First-principles data

monoclinic TiHf2SiO8 (space group P2/m) by DFT (r2SCAN) => volume per atom 11 Å³ per atom
orthorhombic SeOH2 (space group Pca2_1) by HSE06+D3 => volume per atom 13 Å³ per atom
tetragonal Ni2PdGe2Si (space group P4mm) by OFR2 => volume per atom 14 Å³ per atom
monoclinic V4Se4Br3Cl (space group Cm) by HSE06+D3(BJ) => volume per atom 21 Å³ per atom
tetragonal FeZn3O4 (space group P4/mmm) by r²SCAN+U => volume per atom 10 Å³ per atom
CoPtO2 delafossite, ε_biax = +3% in the (10-10) plane by optB86b-vdW => volume per atom 11 Å³ per atom
CuAgB2Se4 (space group I-4) by DFT (LDA) => volume per atom 18 Å³ per atom
orthorhombic SnHgSe (space group Cmme) by r²SCAN+rVV10 => volume per atom 27 Å³ per atom
hexagonal NiV3Nb2 (space group P6_3/mmc) by DFT (r2SCAN) => volume per atom 14 Å³ per atom
triclinic NaCmBr4 (space group P-1) by r²SCAN+rVV10 => volume per atom 30 Å³ per atom
CsLiMgTe2 (space group C2/m) by r²SCAN+rVV10 => volume per atom 34 Å³ per atom
monoclinic Fe10ScSi2 (space group C2/m) by DFT (r2SCAN) => volume per atom 12 Å³ per atom
K2Ti2O5 (space group C2/m) by DFT (r2SCAN) => volume per atom 16 Å³ per atom
trigonal CuCo2Ni3 (space group P-3m1) by DFT (r2SCAN) => volume per atom 11 Å³ per atom
tetragonal AlKTe2 (space group I4/mcm) by DFT (r2SCAN) => volume per atom 33 Å³ per atom
monoclinic Li3PoO4H (space group P2_1/m) by r²SCAN+rVV10 => volume per atom 11 Å³ per atom
rhombohedral Mo7Ti (space group R-3m) by DFT (r2SCAN) => volume per atom 16 Å³ per atom
orthorhombic Zn2CdMg2Se5 (space group Imm2) by DFT (r2SCAN) => volume per atom 25 Å³ per atom
orthorhombic InLaBaO4 (space group Pca2_1) by hybrid DFT (HSE06) => volume per atom 16 Å³ per atom
cubic InRuCoTa (space group F-43m) by DFT (r2SCAN) => volume per atom 15 Å³ per atom
orthorhombic AlGaNP (space group Pmc2_1), pressure: 9 GPa by MS0 => volume per atom 14 Å³ per atom
orthorhombic CdFr2S2 (space group Ibam) by r²SCAN+rVV10 => volume per atom 36 Å³ per atom
monoclinic Ag6RbCsSe4 (space group Cm) by SevenNet-l3i5 (machine-learned potential) => volume per atom 27 Å³ per atom
triclinic W2HgZn3O8 (space group P1), uniaxial strain ε = +2.4% along [001] by DFT-PBEsol => volume per atom 14 Å³ per atom
monoclinic SnHgTl2Br4 (space group C2/m) by r²SCAN+rVV10 => volume per atom 32 Å³ per atom
tetragonal FeV4Ge3 (space group I4/mcm) by DFT (r2SCAN) => volume per atom 14 Å³ per atom
monoclinic Sn3CdPb2S6 (space group C2/m) by DFT-PBEsol => volume per atom 24 Å³ per atom
monoclinic SiSe2F5 (space group C2/m) by r²SCAN+rVV10 => volume per atom 16 Å³ per atom
tetragonal Ta2BaO6 (space group P4/m) by DFT (r2SCAN) => volume per atom 14 Å³ per atom
orthorhombic Na2SiO3 (space group Cmc2_1) by HSEsol => volume per atom 13 Å³ per atom [experiment: volume = 12.58 Å³/atom (diffraction)]
tetragonal Al2RuCu (space group P4/mmm) by DFT-PBEsol => volume per atom 13 Å³ per atom
hexagonal Co6TiGe6 (space group P6/mmm), uniaxial strain ε = -3% along [11-20] by DFT-PBEsol => volume per atom 12 Å³ per atom